Simulation summary

At the PET-OMat-S (machine-learned potential) level, Nb10Pb7 in P-31m shows a mean atomic volume of 21.7 A^3/atom.

According to HSE06, Zn6CuV in P4/mmm has a mean atomic volume of 13.9 A^3/atom.

According to r²SCAN, In4Ra3O9 in R-3m has a mean atomic volume of 15.8 A^3/atom.

At the PBEsol level, Al7Ni in I4/mmm shows a mean atomic volume of 15.0 A^3/atom.

At the r²SCAN level, a disordered solid solution of CoxCr1−xSi (x = 0.75) in P213 shows a mean atomic volume of 11.0 A^3/atom.

According to r²SCAN, Co5Ca2Si4 in Fmmm has a mean atomic volume of 14.7 A^3/atom.

At the Stillinger-Weber (force field) level, CdHgSeTe in P3m1 (+1.2% uniaxial strain along [1-100]) shows a mean atomic volume of 31.0 A^3/atom.

At the r²SCAN level, Fe6MnGe in P-6m2 shows a mean atomic volume of 12.7 A^3/atom.

At the r²SCAN level, thallium dihydrogen arsenate in Fdd2 shows a mean atomic volume of 14.2 A^3/atom.

At the r2SCAN+rVV10 level, HgCuTl2Cl5 in Cmc21 shows a mean atomic volume of 25.7 A^3/atom.

Experimentally, TlSbO3 (P6322) has a volume of 17.40 Å³/atom (diffraction). According to HSE06+D3, ilmenite-type TlSbO3 in R-3 has a mean atomic volume of 17.1 A^3/atom.

At the PBEsol level, BeCd4S5 in I-4 (+1.5% biaxial strain in the (001) plane) shows a mean atomic volume of 22.2 A^3/atom.

In experiments on Ba (Im-3m), the volume is 62.50 Å³/atom (5 K, diffraction). According to HSEsol, bcc barium has a mean atomic volume of 63.0 A^3/atom.

According to r2SCAN+rVV10, GaEr2Se in Cmcm has a mean atomic volume of 22.6 A^3/atom.

At the MACE-MPA-0+D3(BJ) (machine-learned potential) level, AsF4 in P1 (at 1.5 GPa) shows a mean atomic volume of 14.3 A^3/atom.

At the r²SCAN level, Ca2MgSi2 in C2/m shows a mean atomic volume of 23.4 A^3/atom.

At the MACE-MPA-0+D3(BJ) (machine-learned potential) level, RbKTlFeO4 in I-4 (remark: not the ground state) shows a mean atomic volume of 18.4 A^3/atom.

According to r²SCAN, Zn6TaHf2 in P6/mmm has a mean atomic volume of 15.9 A^3/atom.

At the r²SCAN level, Ba5B3O9CN in C2221 shows a mean atomic volume of 16.3 A^3/atom.

At the optPBE-vdW level, MgAuCa2 in P4/mmm shows a mean atomic volume of 26.6 A^3/atom.

At the r²SCAN level, In3Au2Pd2 in Cmmm shows a mean atomic volume of 18.6 A^3/atom.

At the r²SCAN level, Cu2NiLi in Cmmm shows a mean atomic volume of 11.1 A^3/atom.

At the r2SCAN+D3(BJ) level, TiBr2Cl in Amm2 (+0.5% biaxial strain in the (100) plane) shows a mean atomic volume of 26.9 A^3/atom.

According to r2SCAN-L, Zn2MgO3 in I4/mmm (+1.5% biaxial strain in the (001) plane) has a mean atomic volume of 9.8 A^3/atom.